{"compound": "Cu3PF12", "space_group": "Im-3m", "method": "HSE", "calculated electronic band gap [eV]": 0.7}
{"compound": "EuK2SiSe5", "space_group": "P2_1/c", "method": "r2SCAN+rVV10", "calculated electronic band gap [eV]": 0.4, "observed": "band gap 2.0 eV (monoclinic)"}
{"compound": "CrCa3N3", "space_group": "Cmcm", "system": "(001) face, 5.0 Å film", "method": "HSE", "calculated electronic band gap [eV]": 1.3}
{"compound": "PtMgF6", "space_group": "C2/m", "method": "HSE", "calculated electronic band gap [eV]": 4.6}
{"compound": "La2Cu3Ga6", "space_group": "P-62m", "system": "(10-10) surface, 19.7 Å film", "method": "r²SCAN", "calculated electronic band gap [eV]": 0.0}
{"compound": "GaSrCsS3", "space_group": "Cmcm", "method": "HSE", "calculated electronic band gap [eV]": 2.8}
{"compound": "KAlO2", "space_group": "Pbca", "system": "-0.8% biaxial strain in the (001) plane", "method": "HSE", "calculated electronic band gap [eV]": 5.9}
{"compound": "In2SnTeO8", "space_group": "Cmmm", "system": "(010) surface, 3.5 Å film", "method": "HSE12s+SOC", "calculated electronic band gap [eV]": 2.7}
{"compound": "CdBaOTe", "space_group": "P6_3mc", "method": "TASK", "calculated electronic band gap [eV]": 3.1}
{"compound": "NbHf4C4", "space_group": "I4/m", "system": "-2% biaxial strain in the (001) plane", "method": "OFR2", "calculated electronic band gap [eV]": 0.0}
{"compound": "ordered In0.75Ga0.25Se0.75S0.25", "space_group": "Cm", "method": "DFT-LDA", "calculated electronic band gap [eV]": 0.4}
{"compound": "Ni2GdAs2", "space_group": "I4/mmm", "method": "r²SCAN", "calculated electronic band gap [eV]": 0.0}
{"compound": "ordered In0.6Ga0.4As0.6Sb0.4", "space_group": "Imm2", "method": "HISS", "calculated electronic band gap [eV]": 0.5}
{"compound": "MnZn2O3", "space_group": "Cc", "method": "r2SCAN+U", "calculated electronic band gap [eV]": 0.8}
{"compound": "Au3Pd2Gd", "space_group": "Imm2", "method": "HSE", "calculated electronic band gap [eV]": 0.0}
{"compound": "PdC8O2N2H10I2", "space_group": "P-1", "method": "r2SCAN+rVV10", "calculated electronic band gap [eV]": 2.6}
{"compound": "BiRb3F6", "space_group": "R3", "method": "HSE", "calculated electronic band gap [eV]": 6.3}
{"compound": "Bi2Se2Te", "space_group": "Pm", "method": "HSE06+D3(BJ)", "calculated electronic band gap [eV]": 0.6, "observed": "Bi2Se2Te (alloy, R-3m): band gap 0.25 eV (ARPES at 10-80 K)"}
{"compound": "AlCsTe2", "space_group": "I4/mcm", "system": "(100) face, 4.5 Å film", "method": "LAK", "calculated electronic band gap [eV]": 2.7}
{"compound": "PdCuLa2O6", "space_group": "R-3", "method": "HSE", "calculated electronic band gap [eV]": 0.7}
{"compound": "Cs2CaYbSb2", "space_group": "P-4m2", "method": "HSE", "calculated electronic band gap [eV]": 2.0}
{"compound": "ordered Cd0.25Zn0.75Se0.75Te0.25", "space_group": "Imm2", "method": "r²SCAN", "calculated electronic band gap [eV]": 1.0}
{"compound": "Co3RbO6", "space_group": "C2/m", "method": "HSE", "calculated electronic band gap [eV]": 2.7}
{"compound": "Bi2CoHf6", "space_group": "P-62m", "method": "r²SCAN", "calculated electronic band gap [eV]": 0.0}
{"compound": "Sn8Pt3Ir", "space_group": "Pm-3m", "method": "WC", "calculated electronic band gap [eV]": 0.0}
{"compound": "MgHg2Te3", "space_group": "P-3m1", "method": "mBEEF", "calculated electronic band gap [eV]": 0.0}
{"compound": "B3 aluminum phosphide", "method": "HSE06+D3", "calculated electronic band gap [eV]": 2.2, "observed": "band gap 2.52 eV"}
{"compound": "Al5C3N", "space_group": "P6_3/mmc", "method": "DD-RSH-CAM", "calculated electronic band gap [eV]": 2.6, "observed": "Al5C3N (alloy, P63/mmc): band gap 2.2 eV"}
{"compound": "Na2FeAlSi4O12", "space_group": "C2", "method": "HSE", "calculated electronic band gap [eV]": 4.3}
{"compound": "C6H12CaO12Zn", "space_group": "C2/c", "method": "HSE", "calculated electronic band gap [eV]": 6.1}
{"compound": "TcCs2F6", "space_group": "P-3m1", "system": "+0.75% shear strain between [1-100] and [0001]", "method": "GGA-PBEsol", "calculated electronic band gap [eV]": 0.0}
{"compound": "Sb4Se3", "space_group": "R-3m", "method": "r2SCAN+rVV10", "calculated electronic band gap [eV]": 0.0}